DFT results

* trigonal Li$_{2}$N$_{2}$Th (No. 164): DFT-r2SCAN crystal density 6.99 g/cm3, energy above the convex hull of competing phases -117 meV/atom, crystal binding energy relative to isolated atoms 4.94 eV atom⁻¹; vs experimental value: Li2N2Th (P-3): density 6.95 g/cm³ (X-ray density)
* LiCuO2 (R-3m): DFT-r2SCAN highest magnetic moment on any atom 1.01 μ_B, spontaneous magnetization 0.00 T, energy of the lowest non-ferromagnetic order relative to the ferromagnetic state -12.1 meV per magnetic atom
* orthorhombic Ag$_{2}$Se$_{3}$Sn (No. 44): r²SCAN+rVV10 formation energy from the elements -0.3 eV atom⁻¹
* rhombohedral C$_{2}$Cl$_{2}$Nb$_{4}$S (No. 160), wavelength: 1240, thickness: 10: r²SCAN+rVV10, from the optical spectrum ħω_p (Drude) 4.36 eV
* anatase-type SnO2 (I41/amd), -1% uniaxial strain along [110]: DFT (LDA) computed smallest valence-to-conduction band gap at the same k-point 1.762 eV; vs experimental value: unstrained SnO2 (P42/mnm): band gap 3.47 eV (298 K)
* PbRuO3 (Imma), double counting: following, kelvin: 600: PBEsol+DMFT at 600 K, paramagnetic paramagnetic DMFT band gap 0.0 eV, mass renormalisation factor within DMFT 2.1, DMFT electronic specific heat coefficient per formula unit 27.1 mJ/(mol K²), DMFT long-time local moment along one axis in the paramagnetic state, maximum over sites 1.0 μ_B, maximum DMFT instantaneous local moment √⟨m_z²⟩ 1.75 μ_B
* rhombohedral LaNaO$_{2}$ (No. 166): HSE06@PBE computed electronic band gap 5.5 eV
* orthorhombic GeHfO$_{8}$SiSn (No. 65), superlattice period 2 + 2: DFT-PBEsol electron effective mass m* 0.34 mₑ
* orthorhombic Ca$_{2}$O$_{12}$Rb$_{2}$W$_{3}$ (No. 19): r²SCAN, of the electrons alone, at long wavelengths refractive index 1.643, birefringence Δn 0.003
* rock-salt NSc: rev-vdW-DF2 isotropic aggregate V$_{P}$ 9.925 km s⁻¹, polycrystalline shear wave velocity 6.149 km s⁻¹, θ$_{D}$ from elastic constants 898.5 K; vs experimental value: Debye temperature 721 K
* trigonal H$_{2}$Mn$_{3}$Re (No. 164): DFT-PBE highest magnetic moment on any atom 0.17 μ_B, spontaneous magnetization 0.00 T, magnitude of the spin polarisation P at the Fermi energy 0.0 %, energy of the lowest non-ferromagnetic order relative to the ferromagnetic state 0.0 meV per magnetic atom
* rhombohedral Co$_{3}$Hf$_{3}$SbTe$_{3}$ (No. 160): DFT-HSE06 computed electronic band gap 0.6 eV
* rhombohedral C$_{2}$SiZr (No. 160): DFT (LDA) computed electronic band gap 0.9 eV
* NaAgZr2F11 (P-1): DFT-r2SCAN atomic volume 15 Å³ per atom; vs experimental value: volume 14.99 Å³/atom (diffraction)
* AuCu3-type In$_{3}$Sc: DFT-PBEsol crystal density 7.336 g/cm3, average nearest-neighbor distance ⟨d$_{NN}$⟩ 3.147 Å, length of lattice vector a 4.450 Å, average distance from the In site to its 12 nearest neighbors 3.147 Å; vs experimental value: a = 4.477 Å (Cu3Au type)
* tetragonal AgCuPt$_{2}$ (No. 123): DFT-PBEsol K$_{0}$ 205 GPa